rorisite (CaFCl), -3% equibiaxial strain in (001) by PBEsol → cell volume per atom 16.5 Å³ per atom [expt.: unstrained CaFCl (P4/nmm): volume 17.23 Å³/atom (diffraction)]
rhombohedral FeF3 in R-3c by PBE+U → highest magnetic moment on any atom 4.00 μB, magnetic polarization J 0.00 T, energy advantage of parallel spin alignment over the best alternative arrangement -174 meV per magnetic atom [expt.: ordered moment 4.45 μB (rhombohedral, for Fe, neutron diffraction), saturation magnetisation 0.004 T (300 K, weak ferromagnetic moment)]
NaPbAsTe3 in Cm by r²SCAN+rVV10 → D_calc 6.18 g/cm³, E_hull (compound itself excluded from the hull) 41 meV per atom, atomization energy per atom 2.89 eV atom⁻¹
Ag2NiSn in Pmn2_1, (100) face, 9.1 Å thin film by r2SCAN (remark: doubtful) → electronic DOS in a window of about ±0.2 eV centered on the Fermi energy 0.543 states/eV per atom
HfAuIn in F-43m by PBEsol → net spin moment 0.00 μB per atom
Ca7Gd2O10 in R-3m by r2SCAN → net spin moment 0.00 μB per atom
Cs2P3 in Fmmm by r²SCAN+rVV10 → D_calc 3.40 g/cm³, E_hull (compound itself excluded from the hull) -59 meV per atom, atomization energy per atom 3.06 eV atom⁻¹
MgZrNi2Bi2 in I-42d by r²SCAN+rVV10 → effective hole mass mh* along the direction of largest mass 0.45 m0, separation ΔE between the top valence band and the next lower band at the hole band edge 0.22 eV, minimum CB to CB+1 separation ΔE_min around the CBM 0.00 eV, minimum VB1–VB2 splitting over states near the VBM 0.15 eV, mean effective mass m* of the heavier charge carrier 0.75 m0, electron–hole directional contrast 12.7
RbFeTe2 in I-4m2 by r²SCAN+rVV10 → highest magnetic moment on any atom 3.42 μB, magnetic polarization J 0.00 T, energy advantage of parallel spin alignment over the best alternative arrangement -377 meV per magnetic atom
Nb2V2C3 in R-3m by r2SCAN → net spin moment 0.00 μB per atom
La2NiGaO6 in P21/c, double counting: following, kelvin: 600 by PBEsol+DMFT at 600 K → share of the density of states projected onto magnetic ions at the poorer edge of that gap 0.0 %
BaCaCu3O5 in Cmmm by r2SCAN → highest magnetic moment on any atom 0.50 μB, magnetic polarization J 0.00 T, energy advantage of parallel spin alignment over the best alternative arrangement -70 meV per magnetic atom
BaHfN2 in P4/nmm, hydrogen interstitial by the study of a defect (r²SCAN, against HSE06's band edges) → defect formation energy at mid-gap under the most favorable growth conditions 0.30 eV, E_f(H_i⁺, EF = E_VBM) -0.84 eV
AgCuTi in P3m1 by PET-OMat-S (machine-learned potential) → lowest zone-center optical phonon frequency (negative if imaginary) 73.93 cm-1
full-Heusler Fe2TiSi by PBE → D_calc 6.77 g/cm³, E_hull (compound itself excluded from the hull) -124 meV per atom, atomization energy per atom 5.61 eV atom⁻¹
Li6Al5H5 in R-3m by r²SCAN+rVV10 → D_calc 1.70 g/cm³, E_hull (compound itself excluded from the hull) 31 meV per atom, atomization energy per atom 2.80 eV atom⁻¹, density of states at the Fermi level 0.10 per eV per atom